First-principles data

Compound & Symmetry & Theory & Volume [Å³/atom] & experiment \\
\hline
AgTe2Se4 & No. 2 & r²SCAN+rVV10 & 26.8 & - \\
Sm2MnTiO6 & No. 14 & r²SCAN+U & 12.2 & volume 12.14 Å³/atom (diffraction) \\
MgGa5N6 & No. 157 & DFT (r2SCAN) & 11.6 & - \\
VNiGe & No. 62 & DFT (r2SCAN) & 13.2 & - \\
Hf4RhZn & No. 123 & DFT (r2SCAN) & 19.1 & - \\
Tl2BaNp3O12 & No. 12 & r²SCAN+U & 17.8 & - \\
BeGeN2 & No. 92 & DFT (r2SCAN) & 9.6 & - \\
ZrIr4Ga3 & No. 123 & DFT (r2SCAN) & 14.8 & - \\
Sc2TcAg & No. 123 & DFT (r2SCAN) & 18.4 & - \\
Zr6CI12 & No. 148 & DFT (r2SCAN) & 34.5 & - \\
SrYPt2 & No. 123 & DFT (r2SCAN) & 22.9 & - \\
Gd2Cu(SeO3)4 & No. 14 & DFT (r2SCAN) & 14.7 & volume 14.70 Å³/atom (diffraction) \\
Be2MgHgSe4 & I-4 & DFT (PBEsol) & 21.4 & - \\
Pt3Zn2Ga & No. 164 & DFT (r2SCAN) & 14.4 & - \\
Ba2HfO4 & No. 55 & DFT (r2SCAN) & 16.8 & - \\
NaCaMgInBr6 & R3 & MACE-MPA-0 (machine-learned potential) & 32.0 & - \\
Y2CoIrSi4 & No. 38 & DFT (r2SCAN) & 17.0 & - \\
AgTi7 & No. 225 & vdW-DF & 17.9 & - \\
Cu3In3O8 & No. 14 & DFT (r2SCAN) & 12.1 & - \\
YScSi2O7 & No. 13 & DFT (r2SCAN) & 12.3 & - \\
Gd2CoZnAs2O2 & P-4m2 & DFT (r2SCAN) & 17.1 & - \\
scandium oxide & No. 167 & hybrid DFT (HSE06) & 11.6 & Sc2O3 (Ia-3): volume 11.89 Å³/atom (296 K, diffraction) \\
KGaGeS4 & No. 4 & DFT (r2SCAN) & 27.0 & - \\
Rb2Be(SO4)2·2H2O & No. 14 & DFT (r2SCAN) & 13.1 & - \\